DFT results

When NdNi2Sb2 in I4/mmm, #139 is calculated with r2SCAN meta-GGA, the reflectance (450 nm) is 41 %, the reflectance (550 nm) is 49 %, the reflectance (633 nm) is 52 % and the reflectance (650 nm) is 52 %.
We ran r²SCAN + SOC on kesterite-type copper zinc tin selenide (remark: The undoped crystal's own electrons and holes change the coefficient by 10 μV/K or more up to 10¹⁹ per cm³ at 300 K, up to 10²⁰ at 600 K and up to 10²⁰ at 900 K, and the second set's often at heavier doping and lower temperature too. Those values, of which some even have their sign reversed, hang on the gap, and on giving electrons and holes the same relaxation time. r2SCAN usually makes a gap too narrow. HSE06 gives these bands a gap of 0.75 eV) and found that its undoped conductivity over relaxation time (a, 300 K) is 0.27 ×10¹⁸ per Ω m s, its undoped conductivity over relaxation time (a, 600 K) is 1.1 ×10¹⁸ per Ω m s, its undoped conductivity over relaxation time (a, 900 K) is 2.5 ×10¹⁸ per Ω m s, its undoped conductivity over relaxation time (c, 300 K) is 0.29 ×10¹⁸ per Ω m s, its undoped conductivity over relaxation time (c, 600 K) is 1.1 ×10¹⁸ per Ω m s and its undoped conductivity over relaxation time (c, 900 K) is 2.3 ×10¹⁸ per Ω m s.
We ran HSE06 hybrid DFT on gallium orthotantalate in Cmmm, #65 and found that its theoretical band gap is 3.6 eV. Experimentally, GaTaO4 (P2/c) has a band gap of 4.61 eV (powder, diffuse reflectance).
When chalcopyrite ZnGeSb2 in I-42d is calculated with r2SCAN meta-GGA, the shear modulus is 32 GPa and the Young's modulus is 79.9 GPa.
We ran vdW-DF2 on BaSrCdBr6 in Imm2, #44 and found that its volume is 36 Å³/atom.
When BaSr3O4 in P63/mmc is calculated with rigid-ion Morse (force field), the volume is 18 Å³/atom.
We ran r2SCAN meta-GGA on ZrCo2Ga3 in P6/mmm and found that its log moment slope with log volume is 6.42 and its hydrostatic bulk modulus is 149 GPa.
When Sr2PdPt3Ge4 in P-4m2, #115 is calculated with r2SCAN meta-GGA, the mean Bader charge (Sr) is 1.43 e, the mean Bader charge (Pd) is -0.50 e, the mean Bader charge (Pt) is -1.13 e and the mean Bader charge (Ge) is 0.26 e.
When CuAgZn2 in Fm-3m, #225 (using the PdAgZn2 cell parameters) is calculated with HISS, the density of states within about 0.2 eV of the Fermi level is 0.209 states/eV per atom and the mean Fermi velocity is 16.53 10⁵ m/s.
We ran r²SCAN+D3(BJ) on AlPTeSe3 in P1, #1 and found that its static permittivity is 9.
We ran r2SCAN meta-GGA on the (111) surface of MgGeTeO6 in P42nm (remark: may be polar) and found that its surface energy is 1.5 J/m2.
When Hf3Au4Sn4 in I-42m is calculated with r2SCAN meta-GGA, the distance to the next valence band is 0.40 eV.
We ran r²SCAN+rVV10 on lead diiodide in P63mc, #186 and found that its energy above hull is 0.0 meV/atom, its cohesive energy is 2.74 eV/atom, its density is 6.02 g/cm³ and its formation energy with spin-orbit coupling is -0.645 eV/atom. Measurements on PbI2 (CdI2 type, P-3m1) find a formation enthalpy of -41.85 kcal/mol (298 K). Measurements on PbI2 (P-3m1) find a cohesive energy of 140.5 kcal/mol, or 2.031 eV per atom (298 K) and a density of 6.16 g/cm³ (specific gravity).
We ran HSE06 hybrid DFT on KNiAl2(PO4)3·2H2O in C2/c, #15 and found that its theoretical least direct gap is 6.07 eV.
We ran DFT (PBEsol) on TaSnSe2 in P-6m2, #187 (-1.5% [1-100] uniaxial strain) and found that its density of states within about 0.2 eV of the Fermi level is 0.394 states/eV per atom, its mean Fermi velocity is 5.160 10⁵ m/s, its energy relative to the unstrained cell is 1.981 meV/atom and its uniaxial stress, positive in tension is -1.904 GPa.
We ran HSE06 + SOC on the Cd0.5625Mg0.4375S/In0.125Ga0.875As0.75Sb0.25 interface, coherently strained to (110)-oriented InP and found that its hole barrier from the first layer into the second is -2.113 eV, its theoretical first layer's gap is 2.799 eV and its theoretical second layer's gap is 0.490 eV.
We ran r²SCAN+rVV10 on C29H33BNO2P in P1, #1 and found that its field gradient Vzz (B) is 1.28 ×10²¹ V/m², its field gradient's asymmetry (B) is 0.27, its quadrupole coupling size (B) is 1.26 MHz, its highest NQR line (B) is 0.638 MHz, its field gradient Vzz (P) is -9.82 ×10²¹ V/m² and its field gradient's asymmetry (P) is 0.35.
When the (210) surface of CBr3F in Pnma is calculated with r²SCAN+rVV10, the surface energy is 0.1 J/m2.
We ran r2SCAN meta-GGA on Sr2ScIr4Ge3 in P-4m2, #115 and found that its permittivity at 633 nm (ε1) is 4.7 and its permittivity at 633 nm (ε2) is 14.
When C4H8N2Se4 in C2/m, #12 is calculated with rVV10, the theoretical band gap is 0.0 eV.
We ran r²SCAN+rVV10 with HSE06 band edges on the 4H-CdBr2 (0001)/B3 BeTe (111)B heterojunction and found that its valence offset (film less substrate) is -1.87 eV and its conduction offset (film less substrate) is -0.369 eV.
When arsenic-site iron in cristobalite-type boron arsenate is calculated with r²SCAN with HSE06 band edges (remark: further charges may be stable), the zero phonon line (electron capture at charge 0) is 3.68 eV, the relaxation energy (electron capture at charge 0) is 1.03 eV, the mean phonon energy (electron capture at charge 0) is 106 meV, the lower bound on the Huang Rhys factor (electron capture at charge 0) is 9.7, the classical barrier to nonradiative capture (electron capture at charge 0) is 1.70 eV and the emission peak if radiative (electron capture at charge 0) is 2.65 eV.
When Ca4Zn3FeSi8O24 in P1, #1 is calculated with r²SCAN+U, the volume is 11 Å³/atom.
We ran HSE06 hybrid DFT on B19 TiPd in Pmma (remark: without LO-TO splitting) and found that its top optical phonon is 246 cm-1.
We ran r2SCAN meta-GGA on Sc2Cr4Si5 in Ibam, #72 and found that its log moment slope with log volume is 5.52 and its hydrostatic bulk modulus is 106 GPa.
We ran r2SCAN meta-GGA on CaCu5In in I-4m2, #119 and found that its interband ε2 (0.5 eV) is 107, its interband ε2 (0.75 eV) is 60, its interband ε2 (1 eV) is 37, its interband ε2 (1.25 eV) is 36, its interband ε2 (1.5 eV) is 22 and its interband ε2 (2 eV) is 8.6.
We ran DFT (PBEsol) on Sr3Ga2O6 in I4/mmm, #139 and found that its lowest optical phonon at the zone centre (negative if imaginary) is 84.53 cm⁻¹, its mean electronic relative permittivity is 4.208, its long-wavelength refractive index (mean over directions) is 2.051 and its birefringence (extraordinary less ordinary index) is -0.100.
We ran r²SCAN shifted to the HSE06 gap on LiH2As3O9 in P21/c, #14 and found that its refractive index at 589 nm (at 57° from c) is 1.66, its refractive index at 589 nm (along b) is 1.67 and its refractive index at 589 nm (at 27° from a) is 1.68.
We ran r2SCAN meta-GGA on Zr2FeZn in P4/mmm, #123 and found that its volume is 18 Å³/atom.
When NaTlZnCl4 in P21/m is calculated with r²SCAN+rVV10, the energy above hull is 20 meV/atom, the cohesive energy is 3.06 eV/atom, the density is 3.99 g/cm³ and the formation energy with spin-orbit coupling is -1.544 eV/atom.
When Ru-99 Mossbauer data on SrLa3Ru in Pm-3m, #221 is calculated with r2SCAN meta-GGA, the isomer shift against Ru metal (Ru) is 0.28 mm/s and the quadrupole coupling (Ru) is 0.00 mm/s.
We ran DFT (PBEsol) on the (11-20) surface of In2Al3P5 in R3m (4.0 Å film) and found that its theoretical band gap is 2.0 eV.